With r2SCAN, we obtain for ZrNb2Mo intermetallic [Immm] a hull distance of 61 meV per atom, an atomization energy per atom of 6.06 eV/atom, a N(EF) of 1.07 per eV per atom, a Sommerfeld parameter γ from the bare DOS at EF of 10.04 mJ/(mol K²) and a ρ of 8.39 g/cm^3. Calculations on Ni2Ag3 intermetallic [I4/mmm] with PBEsol+DMFT yield a coefficient of the T-linear term in the electronic heat capacity of 25.445 mJ/(mol K²). Calculations on HfZrTiIr intermetallic [Imm2] with r2SCAN yield a hull distance of 96 meV per atom, an atomization energy per atom of 6.51 eV/atom, a N(EF) of 0.75 per eV per atom, a Sommerfeld parameter γ from the bare DOS at EF of 7.04 mJ/(mol K²), a ρ of 11.49 g/cm^3 and a formation energy with SOC of -0.551 eV/atom. Calculations on BaCuAl [P4/nmm] with r2SCAN+rVV10 yield a hull distance of 56 meV per atom, an atomization energy per atom of 3.55 eV/atom, a N(EF) of 0.59 per eV per atom, a Sommerfeld parameter γ from the bare DOS at EF of 4.17 mJ/(mol K²) and a ρ of 4.39 g/cm^3. With r2SCAN, we obtain for LaAl [Cmcm] a hull distance of 0.0 meV per atom, an atomization energy per atom of 4.23 eV/atom, a N(EF) of 0.35 per eV per atom, a Sommerfeld parameter γ from the bare DOS at EF of 1.64 mJ/(mol K²) and a ρ of 5.18 g/cm^3. In the lab, it shows a Sommerfeld coefficient of 2 mJ/(mol K²) (from the low-temperature heat capacity, on a single crystal) and a density of 5.145 g/cm³ (X-ray density). With r2SCAN, we obtain for scandium tantalum nitride (ScTaN2) [R3m] a hull distance of 103 meV per atom, an atomization energy per atom of 7.15 eV/atom, a N(EF) of 0.004 per eV per atom, a Sommerfeld parameter γ from the bare DOS at EF of 0.04 mJ/(mol K²), a ρ of 9.68 g/cm^3 and a formation energy with SOC of -1.758 eV/atom. With r2SCAN, we obtain for ZrNiAs [P-6m2] a hull distance of 0.0 meV per atom, an atomization energy per atom of 5.37 eV/atom, a N(EF) of 0.65 per eV per atom, a Sommerfeld parameter γ from the bare DOS at EF of 4.56 mJ/(mol K²) and a ρ of 7.79 g/cm^3. With r2SCAN, we obtain for CdAu2F8 [P4/mcc] a constant-volume heat capacity at 50 K of 66 J/(mol K), a constant-volume heat capacity at 100 K of 131 J/(mol K), a constant-volume heat capacity at 200 K of 199 J/(mol K), a constant-volume heat capacity at 298 K of 231 J/(mol K), a constant-volume heat capacity at 600 K of 261 J/(mol K) and a constant-volume heat capacity at 1000 K of 270 J/(mol K). With r2SCAN+rVV10, we obtain for GaNaGeTe3 [Cmcm] a hull distance of 60 meV per atom, an atomization energy per atom of 3.07 eV/atom, a N(EF) of 0.03 per eV per atom, a Sommerfeld parameter γ from the bare DOS at EF of 0.42 mJ/(mol K²), a ρ of 5.27 g/cm^3 and a formation energy with SOC of -0.439 eV/atom. Calculations on Cd3SiO5 [P4/nmm] with r2SCAN yield a constant-volume heat capacity at 50 K of 42.3 J/(mol K), a constant-volume heat capacity at 100 K of 89.1 J/(mol K), a constant-volume heat capacity at 200 K of 144.0 J/(mol K), a constant-volume heat capacity at 298 K of 172.8 J/(mol K), a constant-volume heat capacity at 600 K of 206.1 J/(mol K) and a constant-volume heat capacity at 1000 K of 216.9 J/(mol K). Calculations on NiRh2Ir [P4mm] with r2SCAN yield a hull distance of 41 meV per atom, an atomization energy per atom of 5.64 eV/atom, a N(EF) of 1.04 per eV per atom, a Sommerfeld parameter γ from the bare DOS at EF of 9.80 mJ/(mol K²), a ρ of 14.48 g/cm^3 and a formation energy with SOC of 0.015 eV/atom. Calculations on tantalum cobalt aluminum boride (Ta2Co5AlB2) [P4/mbm] with r2SCAN yield a hull distance of 23 meV per atom, an atomization energy per atom of 6.01 eV/atom, a N(EF) of 0.50 per eV per atom, a Sommerfeld parameter γ from the bare DOS at EF of 11.7 mJ/(mol K²), a ρ of 10.76 g/cm^3 and a formation energy with SOC of -0.454 eV/atom. With r2SCAN, we obtain for La6CoRhIn2 intermetallic [P-1] a hull distance of 65 meV per atom, an atomization energy per atom of 4.29 eV/atom, a N(EF) of 0.86 per eV per atom, a Sommerfeld parameter γ from the bare DOS at EF of 20.2 mJ/(mol K²) and a ρ of 6.45 g/cm^3. Calculations on Ni2Y3B2N3 [I4/mmm] with r2SCAN yield a hull distance of 0.0 meV per atom, an atomization energy per atom of 6.21 eV/atom, a N(EF) of 0.26 per eV per atom, a Sommerfeld parameter γ from the bare DOS at EF of 6.1 mJ/(mol K²) and a ρ of 6.18 g/cm^3. Calculations on Ni5PdPt6 intermetallic [Cmmm] with r2SCAN yield a hull distance of 17 meV per atom, an atomization energy per atom of 5.23 eV/atom, a N(EF) of 0.89 per eV per atom, a Sommerfeld parameter γ from the bare DOS at EF of 25.2 mJ/(mol K²), a ρ of 16.11 g/cm^3 and a formation energy with SOC of -0.102 eV/atom. Calculations on MoSiGe [I4mm] with PBEsol+DMFT yield a coefficient of the T-linear term in the electronic heat capacity of 0.609 mJ/(mol K²).